Co substituting for Be in wurtzite BeO (P63mc) (1 in 36) was studied in HSE06 (remark: doubtful), where its computed largest gap near E_F equals 5.424 eV. When undoped BeO (wurtzite, P63mc) is measured, the band gap is 10.6 eV. Within r2SCAN, Nb2WFe (P4/mmm, No. 123) is found to have a shear elastic modulus of 62.9 GPa, a Young's modulus of elasticity of 171 GPa, a Poisson's ratio (μ) of 0.36, a crystal density of 11.1 g cm⁻³, a bulk modulus −V(∂P/∂V) of 197 GPa and an elastic anisotropy index Aᵁ of 0.55.